Simulation summary

- FeRuSb2O8 (Imm2): r²SCAN+U density 6.52 g/cm³, density of states at the Fermi energy 0.015 per eV per atom
- cubic AlSb, -3% biaxial strain in the (001) plane: SevenNet-l3i5+D3(BJ) (machine-learned potential) V/N 29 Å³/atom; vs measured: unstrained AlSb (F-43m): volume 28.86 Å³/atom (diffraction)
- tetragonal BAlP2 (P-4m2, #115): AM05 mh* (harmonic average over directions) 0.351 m0
- B1 PbS, at 1 GPa: LDA (remark: without LO-TO splitting) top zone-centre optical mode 90 cm-1; vs measured: PbS (Fm-3m) at ambient pressure: highest zone-centre phonon 65 cm⁻¹ (at 300 K)